DFT (r2SCAN) predicts that BaSrAgZn [Amm2] has an ε$_{1}$ at 633 nm of -8.9 and an imaginary part of the dielectric function at 633 nm of 7.5. DFT (r2SCAN) gives non-crystalline WZnAl (atomic ratio W:Zn:Al = 49:29:22) (remark: a learned potential made the glass; some cells are partly ordered) a Kubo-Greenwood resistivity at 300 K of 199 uOhm cm. DFT (r2SCAN) predicts that Rh$_{2}$AuSn$_{4}$ [R$\bar{3}$m] has a Rh 4d PDOS at E$_{F}$ (states/eV/Rh atom) of 0.40, an Au 5d PDOS at E$_{F}$ (states/eV/Au atom) of 0.091, a Sn 5s PDOS at E$_{F}$ (states/eV/Sn atom) of 0.073 and a Sn 5p PDOS at E$_{F}$ (states/eV/Sn atom) of 0.32. DFT (r2SCAN) predicts that Y2CuIn [P4/mmm] has a number of 5p electrons per indium atom in filled states of 2.4 and an E$_{F}$-referenced center of mass of the occupied In 5p partial DOS of -2.08 eV. DFT (r2SCAN) gives Na$_{2}$OsF$_{6}$ [P$\bar{3}$1m] an E$_{hull}$ of 30 meV atom⁻¹, an energy of cohesion of 4.16 eV/atom, a ρ of 4.92 g/cm3 and a formation energy per atom including spin-orbit coupling of -2.437 eV/atom. DFT (r2SCAN) gives CuAu$_{8}$Sn$_{2}$ [Immm] a L* (CIELAB colour) of 87, an a* of 0.00, a CIELAB b* (+ yellow, − blue) of 5 and a C* of 5. DFT (r2SCAN) gives Mg$_{3}$Rh$_{4}$Cd(01$\bar{1}$8) [R$\bar{3}$m] an electron work function of 4.39 eV. DFT (r2SCAN) predicts that Sr$_{6}$As$_{3}$P [Cm] (remark: doubtful: it relaxed to a cell whose proportions differ from the given one's by over 8%) has a hole effective mass (harmonic mean over directions) of 0.530 m₀, a highest Γ-point phonon frequency of the simulation cell of 231.4 cm^-1 and a mixing enthalpy with respect to P$\bar{3}$m1 Sr$_{3}$P$_{2}$ and P$\bar{3}$m1 Sr$_{3}$As$_{2}$ of 1.383 meV atom⁻¹. DFT (r2SCAN) gives Ag3CuF7 [Cm] a Cu local moment of 1.08 μB. DFT (r2SCAN) predicts that Y$_{2}$AlSi$_{2}$ [Immm] has an intrinsic resistivity at 300 K of 26.0 uOhm cm. r²SCAN + SOC predicts that Mn$_{2}$RhPd$_{9}$ [P4/mmm] has a magnetocrystalline anisotropy K of 0.21 MJ/m³, a magnetic anisotropy energy (MAE) of 0.12 meV per magnetic atom, a magnetic anisotropy field H$_{K}$ of 0.65 T, a magnetic hardness parameter κ of 0.63, a theoretical maximum energy product of 133 kJ/m³ and a spin-only saturation magnetization μ₀M_s of 0.82 T. r²SCAN + SOC gives electron transport in In$_{2}$TiO$_{5}$ [Cmcm] a thermopower at 600 K for a doping level of 1e+18 cm⁻³ of -638 μV/K, a thermopower at 600 K for a doping level of 1e+19 cm⁻³ of -440 μV/K, a thermopower at 600 K for a doping level of 1e+20 cm⁻³ of -248 μV/K and a thermopower at 600 K for a doping level of 1e+21 cm⁻³ of -90 μV/K. DFT (r2SCAN) gives Zn$_{2}$GeS$_{4}$ [I$\bar{4}$2m] (at 300 K) a cubic anharmonicity of the forces at classical thermal amplitudes as a percentage of the harmonic term of 17, a 100 × τ$_{4ph}$⁻¹/τ$_{total}$⁻¹ for heat-carrying modes of 10 and a percentage contribution of tunneling to thermal conductivity of 1. DFT (r2SCAN) predicts that FrY(CO3)2 [C2/c] has an effective mass of holes in a direction inclined at 17° to [101] of 1.5 m₀, a hole effective mass along [010] of 4.2 m₀ and an effective mass of holes in a direction inclined at 5° to [10$\bar{1}$] of 16 m₀. r²SCAN+rVV10 gives Fddd TiGe2(111) on R-3m Tl2O(0001) a shortest interatomic distance across the interface of 3.16 angstrom and a dipole potential step across the interface of 0.30 eV. r²SCAN+rVV10 shifted to the HSE06 gap gives C9H16B10N2 [P-1] a long-wavelength index of refraction of 1.82, a high-frequency relative permittivity of 3.31, a n(589 nm) of 1.86, a Δn (long-wavelength limit) of 0.252, an optical anisotropy Δn (589 nm) of 0.287 and an Abbe number of 29. DFT (r2SCAN) gives Sc$_{4}$TiO$_{4}$Se$_{4}$ [C2/m] a number of 3d electrons per scandium atom in filled states of 1.3, an occupied Sc 3d band center relative to the valence band maximum of -3.90 eV, a number of 3d electrons per titanium atom in filled states of 2.3, an occupied Ti 3d band center relative to the valence band maximum of -3.51 eV, a number of 2p electrons per oxygen atom in filled states of 4.9 and an occupied O 2p band center relative to the valence band maximum of -4.76 eV. DFT (r2SCAN) gives Cu$_{4}$Al [P2$_{1}$3] a N(E$_{F}$) of 0.26 per eV per atom. DFT (r2SCAN) gives the Sc 2p level in CrB-type ScSi [Cmcm] (reference: scandium, in space group 194) a binding energy relative to the Fermi level of 398.36 eV, a chemical shift of the core level of 0.06 eV, an initial-state contribution to the binding energy shift of -0.15 eV and a core-hole screening contribution to the binding energy shift of 0.20 eV. r²SCAN+rVV10 predicts that C20H14MnO10 [P-1] has an EFG tensor eigenvalue V$_{zz}$ for Mn of 4.96 ×10²¹ V/m², a Mn-site field-gradient asymmetry parameter of 0.72, a Mn NQCC (absolute value) of 39.6 MHz and a highest ν$_{NQR}$(Mn) of 11.0 MHz. r²SCAN+rVV10 predicts that MgV2Se4 [Pmc21] has a V/N of 20.3 A^3/atom. HSE06 + SOC gives electron transport in Ag$_{3}$AsO$_{4}$ [R3c] a thermopower at 600 K for a doping level of 1e+18 cm⁻³ of -454 μV/K, a thermopower at 600 K for a doping level of 1e+19 cm⁻³ of -260 μV/K and a thermopower at 600 K for a doping level of 1e+20 cm⁻³ of -97 μV/K. DFT (r2SCAN) predicts that YMg$_{11}$In [C2/m] has a mean Y Bader volume of 23.3 Å^3, a mean Mg Bader volume of 15.0 Å^3 and a mean In Bader volume of 68.4 Å^3. r²SCAN+U predicts that CaUSi$_{2}$O$_{7}$ [C2] has a U local moment of 1.69 μB. hybrid DFT (HSE06) gives Ba$_{2}$La$_{2}$O$_{5}$ [Cmce] a computed minimum direct energy gap of 4.67 eV, a ρ of 6.75 g/cm3 and an energy relative to competing phases of 54 meV atom⁻¹. r²SCAN+SOC gives Ga$_{4}$AlN$_{2}$P$_{3}$(11$\bar{2}$0) [R3m] (7.2 Å film) a surface electron affinity (EA) of 4.17 eV. r²SCAN+rVV10 with HSE06 band edges predicts that tetragonal PdHg(101)/orthorhombic MgNb$_{2}$O$_{6}$(110) (remark: this method failed a lab check: a barrier's change between two metals on one substrate) has a Φ$_{Bn}$ of 1.70 eV and a Φ$_{Bp}$ of 3.48 eV. DFT (r2SCAN) gives YbCu2Si2 [I4/mmm] a N(E$_{F}$) with SOC of 0.89 per eV per atom. HSE06+D3 predicts that tetragonal Mo$_{2}$N has a formation energy per atom of -0.31 eV/atom. When it is measured, the formation enthalpy is -81.9 kJ/mol (at 298 K, by combustion calorimetry). r²SCAN+rVV10 predicts that GaSn2Bi [P4/mmm] has a ρλ figure of merit along the worst transport axis of 10.8 ×10⁻¹⁶ Ω m². DFT (PBEsol) gives CrO(PO$_{4}$) [P4/n] a PBEsol saturation magnetization μ_0M_s of 0.15 T. r²SCAN+rVV10 predicts that GdBi [Fm-3m] has a net magnetization of 0.00 μB per atom.